Crystal, Space group, Case, Functional, Remark, Result, observed
HfMo, Imma, -, r2SCAN meta-GGA, -, ΔH_f -0.08 eV atom⁻¹, -
amorphous Si84B16 oxynitride with 83% N, -, -, r2SCAN with HSE06's shift, a learned potential made the glass, calculated Tauc gap 4.565 eV; index of refraction at 633 nm 1.939, -
CaMg30TiO32, P4/mmm, -, r2SCAN+U shifted to the HSE06 gap, -, long-wavelength refractive index 1.74; electronic dielectric constant 3.01; index of refraction at 589 nm 1.76; birefringence Δn at long wavelengths 0.000; birefringence at 589 nm 0.000; lowest photon energy with direct absorption coefficient α_dir ≥ 1 μm⁻¹ 5.85 eV, -
In7AlAs8, F-43m, "(1 1 0) surface, outermost layer In3AlAs4, subsurface As, from the bulk band edges", HSE06 hybrid DFT, -, surface electron affinity χ 4.60 eV, -
MgF2, Pa-3, -, r2SCAN meta-GGA, -, K_0 116 GPa, bulk modulus = 123 GPa (PdF2 type)
Sc2Ni2Ge, Immm, -, PET-OMat-S (machine-learned potential), without LO-TO splitting, highest Γ-point phonon frequency 266 cm^-1, -
Sc2AsSe, R-3m, -, r2SCAN meta-GGA, -, average atomic basin volume of scandium from Bader analysis 11.3 Å^3; average atomic basin volume of arsenic from Bader analysis 29.7 Å^3; average atomic basin volume of selenium from Bader analysis 29.8 Å^3, -
Co7In, Fm-3m, -, MACE-MPA-0 (machine-learned potential), -, arithmetic mean of the Voigt and Reuss shear moduli 79.27 GPa; Hill Young's modulus E_H 207.5 GPa; C11 240.3 GPa; C12 150.8 GPa; C44 116.2 GPa; ν_H 0.309, -
Zr2Ti2PdAu, I-4m2, -, r2SCAN meta-GGA, -, v_t (polycrystal) 2.123 km s⁻¹; Debye temperature derived from elastic moduli 268.6 K, -
Zr3Au5, P4/mmm, -, r2SCAN meta-GGA, -, ΔH_f -0.61 eV atom⁻¹, -
Pt5CuSi, P4/mmm, -, r2SCAN meta-GGA, -, principal component of the electric field gradient at the copper site 0.93 ×10²¹ V/m²; electric field gradient asymmetry η at the copper nucleus 0.00; Cu quadrupolar coupling magnitude 4.97 MHz; position of the highest-frequency peak in the copper NQR spectrum 2.48 MHz; electric field gradient asymmetry η at the silicon nucleus 0.00, -
CsCeCl5, C2/c, -, HSE06 hybrid DFT, -, calculated VBM–CBM gap 2.92 eV, -
MnFeSe2, P-4m2, -, r2SCAN+rVV10, -, phonon cut-off frequency ν_max 284 cm^-1; mean phonon frequency 163 cm^-1; θ_D (from mean phonon frequency) 313 K; width of the widest forbidden frequency range between phonon bands 0 cm^-1; zero-point energy 30.4 meV atom⁻¹; specific heat capacity at constant volume c_V (T = 298 K) 0.349 kJ/(kg K), -
Ba4SrH4(CN2)3, P4/mbm, -, an estimate of Ce³⁺'s light (PBEsol ΔSCF and a learned potential's force constants), -, predicted Stokes shift ΔS of the Ce³⁺ activator 0.66 eV; estimated FWHM of each of the two Ce³⁺ emission bands at room temperature 427 meV, -
Fe5Al, C2/m, N_i, r2SCAN meta-GGA, -, E_bind (single N interstitial) 0.12 eV; relaxation volume Ω_rel of an interstitial nitrogen atom 5.3 Å^3; change in total magnetic moment of the cell on adding one N atom -1.31 μ_B, -
Ca3Ag7Zn4, C2/m, -, r2SCAN meta-GGA, -, real part of the dielectric function at 633 nm -18; imaginary part of the dielectric function at 633 nm 11, -